Calculated properties

1. CaZn$_2$Al$_5$ [Immm]: r2SCAN plasma frequency 4.05 eV, rms Fermi velocity 6.96 ×10⁵ m/s, resistivity times mean free path 23.2 ×10⁻¹⁶ Ω m², lowest plasma frequency 3.19 eV, highest plasma frequency 5.01 eV, resistivity times mean free path along best axis 16.3 ×10⁻¹⁶ Ω m²
2. La3Te4 [I-43d]: PBEsol volume 30.9 Å³/atom; vs lab value: volume = 31.88 Å³/atom (diffraction)
3. Li2MgMnF6 [R3]: r2SCAN+U mean electron effective mass 0.61 m_e
4. C14H12BrNO2 [Pc]: r2SCAN+rVV10 electrons per atom (filled shells, N 2p) 3.5, band centre from the valence band top (filled shells, N 2p) -4.44 eV, electrons per atom (filled shells, Br 4p) 5.0, band centre from the valence band top (filled shells, Br 4p) -2.74 eV